Calculated properties

Compound  Symmetry  System  observed  Theory  Remark  Result
Cr₂MoVN₄  P3m1  +0.8% biaxial strain in the (0001) plane  -  MACE-MPA-0 (machine-learned potential)  -  cell volume per atom 9.1 A^3/atom
Ti3TaW4  Cmm2  -  -  EAM (force field)  -  cell volume per atom 16.8 A^3/atom
Sr₂Ca₂SbAsO  I4mm  -  -  r2SCAN and r2SCAN+rVV10  signs depend on the cell's orientation  r13 2.21 pm/V; r33 -0.19 pm/V; r51 0.06 pm/V
Sr2Ca2Mn3TiO12  Pm  -  -  r2SCAN+U  -  stiffness matrix element C46 -0.2 GPa
MnF₅  Pnma  -  -  r2SCAN+U+rVV10  -  ∂E_g/∂p -69.5 meV/GPa; computed band gap volume deformation potential 1.20 eV; computed a_V (lowest direct gap) 1.20 eV; volume dependence of the magnetic moment, ∂ln m/∂ln V 0.00; hydrostatic bulk modulus 17.3 GPa
In0.4375Ga0.5625As/In0.4375Al0.5Ga0.0625As0.25P0.75 on GaAs(001)  -  -  -  HSE06 + SOC  -  conduction-band offset (In₀.₄₃₇₅Al₀.₅Ga₀.₀₆₂₅As₀.₂₅P₀.₇₅ minus In₀.₄₃₇₅Ga₀.₅₆₂₅As) 0.539 eV; valence-band offset (In₀.₄₃₇₅Ga₀.₅₆₂₅As minus In₀.₄₃₇₅Al₀.₅Ga₀.₀₆₂₅As₀.₂₅P₀.₇₅) 0.755 eV; computed energy gap of In₀.₄₃₇₅Ga₀.₅₆₂₅As 0.784 eV; computed energy gap of In₀.₄₃₇₅Al₀.₅Ga₀.₀₆₂₅As₀.₂₅P₀.₇₅ 2.08 eV
Ir₂Ag  I4/mmm  -  -  DFT (r2SCAN)  -  bulk resistivity at room temperature 11.4 μΩ cm
ZnTe  F-43m  interstitial Ta  -  hybrid DFT (HSE06)  -  zero-phonon transition energy for hole capture by the q = +1 defect 1.40 eV; relaxation energy for hole capture in charge state +1 0.26 eV; average phonon energy ⟨ħω⟩ for hole trapping at a defect of charge +1 18 meV; S (Huang–Rhys, lower bound) for h⁺ capture at q = +1 14.6; classical energy barrier for hole capture by multiphonon emission at charge +1 1.26 eV; vertical emission energy for radiative hole capture by the +1 state 1.14 eV
La₈CoNi₂Ir  P2/m  -  -  DFT (r2SCAN)  -  imaginary dielectric function ε_2 (interband only) at 3 eV 13; imaginary dielectric function ε_2 (interband only) at 5 eV 5.3
cubic RbBH₄  F4̄3m  -  RbBH4 (Fm-3m): formation enthalpy -246 kJ/mol, or -0.425 eV/atom (298 K)  DFT (r2SCAN)  -  enthalpy of formation -0.45 eV per atom
CuCoPtS₄  Imma  conduction-band electrons  -  r2SCAN + SOC  The undoped crystal's own electrons and holes change the coefficient by 10 μV/K or more up to 10¹⁸ per cm³ at 600 K and up to 10¹⁹ at 900 K, and the second set's often at heavier doping and lower temperature too. Those values hang on the gap, and on giving electrons and holes the same relaxation time. r2SCAN usually makes a gap too narrow. HSE06 gives these bands a gap of 1.16 eV  Seebeck coefficient at 600 K and a carrier concentration of 1e+18 cm⁻³ -609 μV K⁻¹; Seebeck coefficient at 600 K and a carrier concentration of 1e+19 cm⁻³ -509 μV K⁻¹; Seebeck coefficient at 600 K and a carrier concentration of 1e+20 cm⁻³ -317 μV K⁻¹; Seebeck coefficient at 600 K and a carrier concentration of 1e+21 cm⁻³ -151 μV K⁻¹
CrO₃  Ama2  -  -  DFT (r2SCAN)  -  surface V_O formation energy 0.79 eV
Bi₂WO₆  Aea2  -  Bi2WO6 (orthorhombic Aurivillius, Pca21): highest zone-centre phonon 816 cm⁻¹ (powder, 300 K, Raman)  DFT (r2SCAN)  has imaginary modes; without LO-TO splitting  top zone-centre optical mode 990 cm^-1
Ba₃CrN₃  Cmcm  -  -  DFT (r2SCAN)  -  electric field gradient V_zz at Cr 10.0 ×10²¹ V/m²; Cr-site field-gradient asymmetry parameter 0.39; Cr quadrupolar coupling magnitude 36.4 MHz; highest Cr NQR frequency 18.7 MHz
Mg3HfTi2Ir3Ga3  Imm2  -  -  WC  doubtful: it includes the strain energy of another functional's geometry  enthalpy of formation -0.56 eV per atom
YAgS₂  Pnma  -  -  DFT (r2SCAN)  -  optical permittivity ε_opt 6.26; optical index n 2.50; optical birefringence 0.118; electronic zero-frequency reflectivity R(0) 0.184; electronic dipole polarizability 13.9 Å³ per formula unit; highest polar longitudinal optical phonon frequency 347 cm^-1
K2GdBr5  Pnma  -  -  r2SCAN+U, at the ground state's structure  -  estimated E_C − E_5d(Ce³⁺) 0.76 eV
ScZrCu₂Ga₂  P6̄m2  -  -  WC  -  electronic DOS in a window of about ±0.2 eV centered on the Fermi energy 0.715 states/eV per atom
Tl₂HgGeTe₄  I4̄2m  -  -  r2SCAN+rVV10 and r2SCAN  -  largest thickness-shear coupling k² 4.8 %; highest transverse thin-film piezoelectric coefficient e_31,f 0.48 C/m2; largest piezoelectric energy harvesting (PEH) figure of merit 0.89 GPa
orthorhombic BiInO₃ (010)/cubic C (110)  -  -  -  r2SCAN+rVV10  -  work of separation 2.71 J/m^2; shortest interatomic distance across the interface 1.39 Å
CsLaVSe₄  P2₁/m  -  -  r2SCAN+rVV10  -  La quadrupolar coupling magnitude 44.4 MHz; highest La NQR frequency 8.84 MHz; electric field gradient V_zz at V -7.47 ×10²¹ V/m²; V-site field-gradient asymmetry parameter 0.36; V quadrupolar coupling magnitude 9.39 MHz; highest V NQR frequency 1.98 MHz
Pt₇Ag  Fm3̄m  -  -  DFT (r2SCAN)  -  electric field gradient V_zz at Ag 0.00 ×10²¹ V/m²
MgAs₂O₆  P3̄1m  at 600 K  -  DFT (r2SCAN)  -  wavenumber below which vibrational modes carry 50% of the heat current 127 cm^-1; wavenumber below which vibrational modes carry 90% of the heat current 372 cm^-1
CsCoRhF₆  Imma  -  -  r2SCAN+U  -  computed E_gap 1.60 eV
Al₃BP₄  R3m  -  -  r2SCAN+rVV10  -  cell volume per atom 18.3 A^3/atom
CrGeON  Pmc21  -  -  r2SCAN + SOC  -  Cr orbital moment for magnetization along the c axis -0.023 Bohr magnetons; Cr orbital moment for magnetization along the a axis -0.018 Bohr magnetons
P₂S₃  Pmn2₁  at 600 K  -  r2SCAN+rVV10  -  wavenumber below which vibrational modes carry 50% of the heat current 76 cm^-1; wavenumber below which vibrational modes carry 90% of the heat current 203 cm^-1
orthorhombic BaGeO₃ (001)/cubic BaS (100)  -  -  -  r2SCAN+rVV10  -  work of separation 0.771 J/m^2; shortest interatomic distance across the interface 2.63 Å; interfacial dipole shift -0.904 eV
Zr₄AsN₂S  P6̄m2  -  -  DFT (r2SCAN)  -  electric field gradient V_zz at As -1.86 ×10²¹ V/m²; As-site field-gradient asymmetry parameter 0.00; As quadrupolar coupling magnitude 14.0 MHz; highest As NQR frequency 6.98 MHz; electric field gradient V_zz at N -0.06 ×10²¹ V/m²; N-site field-gradient asymmetry parameter 0.00
Y₃BiTe₂  Immm  -  -  r2SCAN+rVV10  -  computed band gap with SOC 0.00 eV
Sb₆O₁₃  Imm2  -  Sb6O13 (Fd-3m): formation enthalpy -1.5305 eV/atom (298 K)  DFT (r2SCAN)  -  hull distance 55 meV per atom; E_coh 4.16 eV per atom; calculated density 5.69 g cm⁻³; E_form (SOC) -1.399 eV per atom
Sr₅Au₂Bi  I4/mcm  -  -  DFT (r2SCAN)  -  DOS at E_F with SOC 0.47 per eV per atom